antifluorite Mg2Ge: calculated and measured properties

Melting point: calculated: PBEsol 1103 K; PET-MAD, by thermodynamic integration, by a universal potential 1484 K; r2SCAN 1461 K | measured: 1388 K; 1390 K (handbook value)
Entropy at 300 K: calculated: r2SCAN 86.07 J/(K mol Mg2Ge); PET-OMAD-S (machine-learned potential) 91.74 J/(K mol Mg2Ge); PBEsol 88.86 J/(K mol Mg2Ge); LDA 87.3 J/(K mol Mg2Ge); PBE 90.84 J/(K mol Mg2Ge) | measured: 20.67 cal/(mol K) (standard entropy, 298 K); 86.7 J/(mol K) (standard entropy, 298 K)
C12: calculated: HSE06+D3 26.1 GPa; CHGNet 0.3.0 (machine-learned potential) 51.95 GPa; MACE-MPA-0 (machine-learned potential) 27.36 GPa; WC 23.08 GPa; vdW-DF2 17.8 GPa; HSE06 21.8 GPa; AM05 22 GPa; BEEF-vdW 21.3 GPa; revTPSS 23 GPa; SevenNet-0 (machine-learned potential) 33.46 GPa; PBEsol 23.24 GPa; LDA 25.29 GPa; BLYP 17 GPa; PBE 21.16 GPa | measured: 23 GPa